Simulation summary

## wurtzite ZnTe (space group P63mc, #186), temperature: 300
Boltzmann equation in r2SCAN+rVV10 results
average lattice thermal conductivity at 300 K from the Boltzmann transport equation with r2SCAN: 17.09 W/m·K
lowest directional κ_L at 300 K (r2SCAN, phonon BTE): 16.97 W/m·K
anisotropy factor κ_lat(max)/κ_lat(min) at T = 300 K from the BTE with the r2SCAN meta-GGA: 1.02
⟨Γ/ω⟩ (phonon BTE, r2SCAN, 300 K): 1.00 %
off-diagonal share of the lattice thermal conductivity at 300 K from r2SCAN Boltzmann transport: 0.00 %
expt.: ZnTe (F-43m): thermal conductivity 18 W/(m K) (300 K)

## Ti4PdAu (space group Cmmm, #65)
r2SCAN results
wavenumber of the lowest-lying optical phonon at the Brillouin zone centre (negative if imaginary): -43.68 cm⁻¹